{"compound": "AgAs2P", "space_group": "I-42d", "system": "(100) surface", "method": "r2SCAN+rVV10", "work function φ [eV]": 4.7}
{"compound": "CsAuBr2", "space_group": "R-3m, rhombohedral", "method": "r2SCAN+rVV10", "5p-projected electron count per Cs site in the occupied bands": 6.0, "VBM-referenced center of mass of the occupied Cs 5p partial DOS [eV]": -7.07, "5d-projected electron count per Au site in the occupied bands": 9.7, "VBM-referenced center of mass of the occupied Au 5d partial DOS [eV]": -1.63, "4p-projected electron count per Br site in the occupied bands": 5.6, "VBM-referenced center of mass of the occupied Br 4p partial DOS [eV]": -1.74}
{"compound": "telluronevskite (Bi3TeSe2)", "method": "r2SCAN+rVV10", "C_abs/V of a small sphere in water (400–700 nm) [μm²/μm³]": 6.4, "C_abs/V of a small sphere in water (700–1350 nm) [μm²/μm³]": 2.4}
{"compound": "Ca17CuMo5ReO36", "space_group": "P1, triclinic", "method": "r²SCAN", "heat of formation [eV atom⁻¹]": -2.8}
{"compound": "Sc3Ni8Ag", "space_group": "R3m, rhombohedral", "method": "r²SCAN", "ρ × λ (worst axis) [×10⁻¹⁶ Ω m²]": 13.4, "transport spin polarisation [%]": -5}
{"compound": "C13H9NO6", "space_group": "P-1, triclinic", "method": "r2SCAN+rVV10", "conduction-band density-of-states effective mass [m_e]": 9.3, "effective DOS N_c (T = 300 K) [cm⁻³]": 7.1e+20, "energy separation to the next conduction band [eV]": 0.00, "m_h [m_e]": 9.1, "DOS effective mass m*_DOS (holes) [m_e]": 8.8, "effective DOS N_v (T = 300 K) [cm⁻³]": 6.5e+20}
{"compound": "MAX-phase Zr2InN", "method": "r²SCAN", "temperature derivative of thermal pressure in the a direction at 300 K [MPa/K]": 3.6, "compressive thermal stress along b per unit temperature rise in a fixed cell at 300 K [MPa/K]": 3.6, "∂P_c/∂T at constant strain at 300 K [MPa/K]": 3.0}
{"compound": "SrAg2GeS4", "space_group": "I-42m, tetragonal", "method": "r²SCAN", "net spin moment [μB per atom]": 0.0}
{"compound": "PtSe2", "space_group": "P-3m1, trigonal", "method": "SCAN", "heat of formation [eV atom⁻¹]": -0.5}
{"compound": "Sc2GeSe4", "space_group": "Fd-3m, cubic", "method": "HSE", "heat of formation [eV atom⁻¹]": -1.4}
{"compound": "CdSiN2", "space_group": "I-42d, tetragonal", "method": "HSE", "cell volume per atom [Å³ per atom]": 12}
{"compound": "CdInGaGeN4", "space_group": "I-4, tetragonal", "system": "-3% uniaxial strain along [100]", "method": "GGA-PBEsol", "average electron effective mass [m_e]": 0.09}
{"compound": "Sr2MgBiSb", "space_group": "Cmc2_1, orthorhombic", "method": "r2SCAN+rVV10", "largest phonon frequency in the Brillouin zone [cm-1]": 268, "highest LO phonon frequency at Γ [cm-1]": 264, "average phonon wavenumber [cm-1]": 116, "Debye temperature from the first moment of the phonon density of states [K]": 223, "widest gap in the phonon density of states [cm-1]": 28, "zero-point vibrational energy [meV per atom]": 21.7}
{"compound": "TaMo2Te4Se2", "space_group": "R3m, rhombohedral", "method": "HSE", "max. abs. magnetic moment per Ta atom (within atomic spheres) [μB]": 0.48}
{"compound": "AgBr(100) [Fm-3m] grown on UO3(100) [Pm-3m]", "method": "r2SCAN+rVV10", "work of separation W_sep [J/m²]": 0.419, "shortest nearest-neighbour distance across the interface [Å]": 2.26, "dipole potential step across the interface [eV]": -0.220}
{"compound": "a-Te-Ge-Ag (24 at.% Ge and 9 at.% Ag, balance Te)", "method": "r2SCAN+rVV10", "remark": "a learned potential made the glass; its conductivities tend to be high", "Cahill-Pohl minimum thermal conductivity at 300 K [W/m·K]": 0.27, "Cahill-Pohl minimum thermal conductivity at high temperature [W/m·K]": 0.28, "v_L [km/s]": 2.46, "shear wave velocity [km/s]": 1.29}
{"compound": "KAlH4P4O14", "space_group": "P-1, triclinic", "method": "r2SCAN+rVV10 shifted to the HSE06 gap", "RI (long-wavelength limit)": 1.56, "optical dielectric constant": 2.42, "index of refraction at 589 nm": 1.56, "zero-frequency electronic birefringence Δn(0)": 0.039, "589 nm birefringence": 0.040, "V-number": 94}
{"compound": "KNaRhF6", "space_group": "P312, trigonal", "method": "r2SCAN shifted to the HSE06 gap", "ordinary index n_o at 589 nm (E ⊥ c)": 1.55, "index of refraction along c at a wavelength of 589 nm": 1.51}
{"compound": "NiPd12Bi3", "space_group": "P4/mmm", "method": "r²SCAN", "average QTAIM charge of Ni [e]": 0.38, "average QTAIM charge of Pd [e]": -0.21, "average QTAIM charge of Bi [e]": 0.71}
{"compound": "BaNpS3", "space_group": "Pnma, orthorhombic", "method": "r2SCAN+rVV10", "principal component of the electric field gradient at the barium site [×10²¹ V/m²]": -4.52, "EFG asymmetry (Ba)": 0.22, "size of the Ba NMR quadrupolar coupling C_Q [MHz]": 25.8, "frequency of the uppermost Ba NQR line [MHz]": 13.0}
{"compound": "VFe2", "space_group": "Immm", "method": "MACE-MPA-0 (machine-learned potential)", "softest optical mode frequency at q = 0 (negative if unstable) [cm-1]": 156.9}
{"compound": "cubic RbNiF3", "system": "Fe_Ni, 1 in 6", "method": "PBEsol+DMFT", "max. long-lived d moment (PM state) [μB]": 3.907, "maximum short-time (τ = 0) d-shell moment [μB]": 3.919}
{"compound": "CePuH2Cl4", "space_group": "P-6m2, hexagonal", "method": "r2SCAN+rVV10", "net spin moment [μB per atom]": 0.0}
{"compound": "SrGe3Te4", "space_group": "Pm, monoclinic", "method": "r²SCAN", "theoretical band gap E_g [eV]": 0.7}
{"compound": "ScVO4", "space_group": "Cmcm, orthorhombic", "method": "r²SCAN", "average self-force constant of Sc [N/m]": 209, "average self-force constant of V [N/m]": 797, "average self-force constant of O [N/m]": 245}
{"compound": "Nb3CoAl2C", "space_group": "Fd-3m, cubic", "method": "r²SCAN", "intraband plasma frequency [eV]": 2.10, "root-mean-square Fermi velocity [×10⁵ m/s]": 2.17, "electrical resistivity times electron MFP [×10⁻¹⁶ Ω m²]": 26.7, "transport spin polarisation [%]": -5}
{"compound": "C10H14B2Cl4N2O4Pt", "space_group": "P-1, triclinic", "method": "r2SCAN+rVV10", "2p-projected electron count per B site in the occupied bands": 1.3, "VBM-referenced center of mass of the occupied B 2p partial DOS [eV]": -5.39, "2p-projected electron count per C site in the occupied bands": 2.8, "VBM-referenced center of mass of the occupied C 2p partial DOS [eV]": -5.46, "2p-projected electron count per O site in the occupied bands": 4.9, "VBM-referenced center of mass of the occupied O 2p partial DOS [eV]": -4.64}
{"compound": "Na2Sr6Rh", "space_group": "Fm-3m, cubic", "method": "r²SCAN", "first-neighbor distance r(Sr–Rh) [Å]": 2.91, "first-neighbor distance r(Na–Sr) [Å]": 4.22}
{"compound": "Ti3GeN2", "space_group": "P6_3/mmc, hexagonal", "method": "r²SCAN", "CIELAB lightness": 84, "redness (a*)": -1, "CIE b*": 11, "CIELAB chroma": 11}
{"compound": "C6H9NO6", "space_group": "Cc, monoclinic", "expt.": "volume = 8.66 Å³/atom (294 K, diffraction)", "method": "r2SCAN+rVV10", "cell volume per atom [Å³ per atom]": 8}
{"compound": "Ni2SiO4 olivine", "method": "r2SCAN+U", "remark": "without scattering by spins", "a-axis lattice thermal conductivity κ_lat at 300 K (r2SCAN+U, phonon BTE) [W/m·K]": 8.70, "r2SCAN+U phonon thermal conductivity in the b direction at 300 K from the Boltzmann transport equation [W/m·K]": 12.98, "κ_ph ∥ c (300 K, BTE, r2SCAN with Hubbard U) [W/m·K]": 15.61, "r2SCAN+U Boltzmann-transport lattice thermal conductivity κ_l along the highest-κ direction at 300 K [W/m·K]": 15.61, "orientation-averaged κ_ph at 300 K with all elements monoisotopic (Boltzmann transport, r2SCAN with a Hubbard U correction) [W/m·K]": 12.68}
{"compound": "amorphous Ta58Ga19Ti16Nb7 oxide", "method": "r2SCAN+rVV10", "remark": "a learned potential made the glass", "harmonic heat capacity at 500 K [kJ/(kg K)]": 0.420, "harmonic heat capacity at 600 K [kJ/(kg K)]": 0.436}